DFT results

LaRuRh2Ge2 [Cmmm, #65] by DFT-r2SCAN → formation energy -0.76 eV/atom
WGeTi [I4mm, #107] by DFT-PBEsol (remark: without LO-TO splitting) → highest optical phonon frequency at Γ 290 1/cm
Ta6NbAl [I2_12_12_1, #24] by DFT-r2SCAN → electron velocity at the Fermi level 2.07 10⁵ m/s
MoCl5 [P-1, #2] by r²SCAN+U+rVV10 → ρ 3.04 g cm⁻³, energy relative to competing phases -13 meV atom⁻¹ [experimental value: MoCl5 (C2/m): density = 2928 kg/m³ (298 K)]
K2MnPdF6 [I4/mmm] by r²SCAN+U → largest local moment 4.09 Bohr magnetons, magnetization 0.00 T, energy change from FM to the most stable non-FM ordering -31 meV per magnetic atom
SrGaSnH [P3m1, #156], uniaxial strain ∥ [0001]: +4.5% by PBE+D3 → mean atomic volume 22.9 Å3/atom [experimental value: unstrained SrGaSnH (P3m1): volume = 22.59 Å³/atom (diffraction)]
elpasolite Rb2NaFeF6 by DFT-r2SCAN → largest local moment 4.03 Bohr magnetons, magnetization 0.00 T, energy change from FM to the most stable non-FM ordering -1 meV per magnetic atom
Ca2TiReO6 [P21/m] by DFT-r2SCAN → formation energy -2.89 eV/atom
RhPdH4 [P4/mmm] by DFT-PBEsol → ρ(300 K) 20.8 μΩ cm
Hf2ZrC2N [P3m1, #156] by DFT (LDA) → density of electronic states g(E) within roughly 0.2 eV on either side of the Fermi level 0.168 states/eV per atom
ScAlSi [P4/nmm] by DFT-r2SCAN → ρ 3.23 g cm⁻³, energy relative to competing phases 105 meV atom⁻¹, atomisation energy per atom 4.61 eV/atom, DOS(E_F) 0.45 per eV per atom
Sr2Co2O5 [Pnma] by r²SCAN+U+rVV10 (remark: the magnetic order is undecided) → net magnetic moment μ 0.18 μB per atom
Li2RaSi2 [I4/mmm, #139] by DFT-r2SCAN → calculated E_gap 0.00 eV
SrGe2 [P-3m1, #164] by DFT-PBEsol → G_H 29.79 GPa, polycrystalline Young's modulus (Hill) 74.81 GPa, elastic constant C11 102.2 GPa, elastic constant C12 36.19 GPa, elastic constant C13 31.08 GPa, elastic constant C33 68.22 GPa
NaHg2 [P6222] by a learned potential, harmonic, on a structure that the potential relaxed and DFT didn't → frequency of the softest zone-centre optic mode with a machine-learning interatomic potential (negative when imaginary) -20 1/cm, ω_max(Γ) (MLIP, no LO-TO splitting) 174 1/cm, lowest phonon frequency at cell-doubling wavevectors from a machine-learning potential (negative if imaginary) -16 1/cm, largest imaginary phonon frequency from a machine-learning potential (given as negative, 0 if none) -20 1/cm, MLIP maximum phonon frequency 175 1/cm
ordered Zr0.5Hf0.5O2 [I-4m2, #119] by PBEsol+U → calculated direct band gap 4.162 eV